Simulation summary

[GW (G₀W₀@LDA)] Li2O (lithia) in Fm-3m, No. 225: theoretical bandgap = 7.68 eV; vs measured: optical gap = 6.6 eV (optical absorption)
[r²SCAN+rVV10] KCoTaCl7 in P42/mmc, No. 131: density = 3.69 g/cc, formation energy ΔE_cp relative to the most competing phases = 107 meV per atom, atomisation energy per atom = 3.89 eV atom⁻¹, DOS at E_F = 0.63 per eV per atom
[r2SCAN] Li2ZrBr4Cl2 in Cc: volume = 26.9 Å³ per atom
[r²SCAN+D4] LuMoO4(IO3) in P-1: density = 5.04 g/cc
[optB86b-vdW] Pt2Te3 in P21/m, No. 11: formation energy = -0.24 eV atom⁻¹
[PBEsol] hcp Cd in P63/mmc, at 1 GPa: frequency of the lowest Γ-point optical mode (negative values denote imaginary frequencies) = 43.28 cm⁻¹
[PBE+D3] cubic boron arsenide in F-43m, No. 216, +2.25% (001) biaxial strain: theoretical smallest direct gap = 2.885 eV; vs measured: unstrained BAs (zinc blende, F-43m): smallest direct gap = 4.12 eV (300 K, spectroscopic ellipsometry)
[r2SCAN] LaNb3O6 in R32, No. 155: formation energy ΔE_cp relative to the most competing phases = -48 meV per atom
[r²SCAN+rVV10] KInSnTe4 in Immm, No. 71: magnetic moment per atom = 0.00 μB per atom
[r2SCAN] Gd3Pt5Se in I4/mmm, No. 139: density = 13.98 g/cc, formation energy ΔE_cp relative to the most competing phases = 10 meV per atom, atomisation energy per atom = 6.07 eV atom⁻¹, DOS at E_F = 0.52 per eV per atom
[PET-MAD-S 1.6 (machine-learned potential)] ScAlN2 in R3m, No. 160, uniaxial strain ε = +0.8% along [1-100]: volume = 12.5 Å³ per atom
[r2SCAN] KInSe2 in R-3m, No. 166: formation energy = -1.06 eV atom⁻¹